Simulation summary

r²SCAN+rVV10 run on 2H ε-gallium selenide finished: lattice thermal conductivity along a at 300 K by the Boltzmann equation in r2SCAN = 25.96 W/(m K), lattice thermal conductivity along b at 300 K by the Boltzmann equation in r2SCAN = 25.96 W/(m K), lattice thermal conductivity along c at 300 K by the Boltzmann equation in r2SCAN = 1.69 W/(m K), free path beyond which half of the heat is carried at 300 K by the Boltzmann equation in r2SCAN = 136.9 nm, mean lattice thermal conductivity with one isotope of each element at 300 K by the Boltzmann equation in r2SCAN = 18.80 W/(m K), share of the heat-carrying phonons' scattering that is by four-phonon collisions at 300 K by the Boltzmann equation in r2SCAN = 9.0 %; vs experimental value: thermal conductivity 16.2 W/(m K) (single crystal, in the basal plane, 300 K, read from curves of Guseinov & Rasulov 1966), thermal conductivity 2 W/(m K) (single crystal, along c, 300 K, read from curves of Guseinov & Rasulov 1966)
r2SCAN run on Fe3Sb [Fm-3m, no. 225] finished: energy of formation = 0.15 eV/atom
r²SCAN+rVV10 run on C15H14O5S [P-1, no. 2] finished: energy above hull = 246 meV/atom, cohesive energy = 4.98 eV/atom, density = 1.52 g/cm³
PBEsol run on Y5Zr6NbN12 [P4/mmm], (112) surface finished: surface energy = 1.41 J/m2
r2SCAN run on Fe2HfSi [Cmcm, no. 63] finished: states at the Fermi level = 0.48 per eV per atom
r²SCAN+rVV10 run on K2BaHgAs2 [Pmc21] finished: permittivity at 633 nm (ε1) = 9.5, permittivity at 633 nm (ε2) = 11
r2SCAN run on Ca7Pd2Ag2 [Imm2, no. 44] finished: absorption of a small sphere in water (400 to 700 nm) = 46 μm²/μm³, absorption of a small sphere in water (700 to 1350 nm) = 4.7 μm²/μm³
r2SCAN run on ordered Nb3Sn0.75Ge0.25 [Pmmm, no. 47] finished: electrons per atom (filled shells, Ge 4s) = 1.2, band centre from the Fermi level (filled shells, Ge 4s) = -9.20 eV, electrons per atom (filled shells, Ge 4p) = 2.9, band centre from the Fermi level (filled shells, Ge 4p) = -3.30 eV
r2SCAN run on ScMg3Zr2 [C2/m] finished: permittivity at 633 nm (ε1) = -7.6, permittivity at 633 nm (ε2) = 22
PBEsol run on HgZn5S4Te2 [Cm] finished: energy of formation = -0.53 eV/atom
PET-MAD-S 1.6 (machine-learned potential) run on Nb3N [P-6m2, no. 187] finished: energy of formation = -0.54 eV/atom
HSE06 run on SrHI3O9 [P21/c], on the r2SCAN structure finished: calculated least direct gap = 4.59 eV
M06-SX run on Fr2PtH4 [I4/mmm, no. 139] finished: volume = 25.5 Å³/atom
HSE06 run on non-crystalline InGaZnO (atomic ratio In:Ga:Zn:O = 14.3:14.3:14.3:57.1), Pt substituting for In (remark: this method missed its lab check; a learned potential made the glass) finished: standard deviation over sites of the vertical level above valence band (charge 0 to +1) = 0.35 eV, standard deviation over sites of the vertical level above valence band (charge -1 to 0) = 0.34 eV, standard deviation over sites of the vertical level above valence band (charge -2 to -1) = 0.23 eV, standard deviation over sites of the vertical level above valence band (charge -3 to -2) = 0.28 eV
r²SCAN+rVV10 run on a-Sn5Ge22Sb14Se59 (remark: a learned potential made the glass) finished: density = 4.79 g/cm³
r²SCAN + SOC run on Ba4Bi2O [P21/m, no. 11] (remark: The undoped crystal's own electrons and holes change the coefficient by 10 μV/K or more up to 10¹⁸ per cm³ at 600 K and up to 10¹⁹ at 900 K, and the second set's often at heavier doping and lower temperature too. Those values hang on the gap, and on giving electrons and holes the same relaxation time. r2SCAN usually makes a gap too narrow. HSE06 gives these bands a gap of 0.61 eV) finished: undoped Seebeck coefficient (third, 300 K) = -963 μV/K, undoped Seebeck coefficient (third, 600 K) = -479 μV/K, undoped Seebeck coefficient (third, 900 K) = -305 μV/K